With DFT (r2SCAN), we obtain for Sc<sub>2</sub>TiGeC<sub>2</sub> in No. 194 a mass per unit volume of 4.56 g/cc, an E<sub>hull</sub> (compound itself excluded from the hull) of 51 meV atom⁻¹, a cohesion energy of 6.10 eV/atom and a total density of states (TDOS) at E<sub>F</sub> of 0.22 per eV per atom.
With r2SCAN+rVV10, we obtain for Ge2RuI6 in R-3 a formation energy of -0.20 eV/atom.
Calculations on CuScSe2 in P3m1 with HSE06+D3 yield a net magnetic moment μ of 0.00 μB/atom.
With DFT (PBEsol), we obtain for BaAg<sub>2</sub>GeS<sub>4</sub> in No. 121 a theoretical band gap of 0.45 eV. In experiments on BaAg2GeS4 (I-42m), the band gap is 2.02 eV (powder, UV-Vis-NIR diffuse reflectance).
Calculations on ZrNbGe in Pnma with DFT (r2SCAN) yield a net magnetic moment μ of 0.00 μB/atom.
With HSE06+D3, we obtain for Ca2MgAsI3 in P3m1 a net magnetic moment μ of 0.00 μB/atom.
Calculations on Tc2O7 in Pbca with r2SCAN+rVV10 with independent particles and HSE06's gap yield an independent-particle electronic dielectric constant of 4.88, a ν<sub>d</sub> of 16.1, a spread of the absorption onset energy E<sub>onset</sub> between polarisations of 0.21 eV and an optical absorption coefficient α at 589 nm of 0.00 per μm.
With r2SCAN+rVV10, we obtain for Rb2ZrSnTe4 in Ama2 a mass per unit volume of 5.01 g/cc and a cohesion energy of 3.59 eV/atom.
Calculations on YCdGe in No. 194 with DFT (PBEsol) yield a formation energy of -0.52 eV/atom.
Calculations on a (331)-oriented surface of half-Heusler MgNiBi in No. 216 (no spin) with DFT (r2SCAN) yield a specific surface energy of 0.95 J m⁻².
With DFT (PBEsol), we obtain for Li<sub>2</sub>SrMg<sub>2</sub>Pt in No. 164 a minimum optical phonon frequency at q = 0 of 25 cm^-1, a highest Γ-point phonon frequency without LO–TO splitting of 383 cm^-1 and a frequency of Sr vibrating in phase with its periodic images of 53 cm^-1.
With G₀W₀@HSE06, we obtain for rhodochrosite (manganous carbonate) a spin-conserving E<sub>g</sub>^dir (G0W0/HSE06) of 7.43 eV, an energy separation between spin-up and spin-down conduction band minima from one-shot GW on HSE06 of 0.00 eV, a G0W0 quasiparticle band gap with an HSE06 starting point of 7.26 eV and an exchange splitting of the valence band maximum from G0W0 on top of HSE06 of 0.00 eV.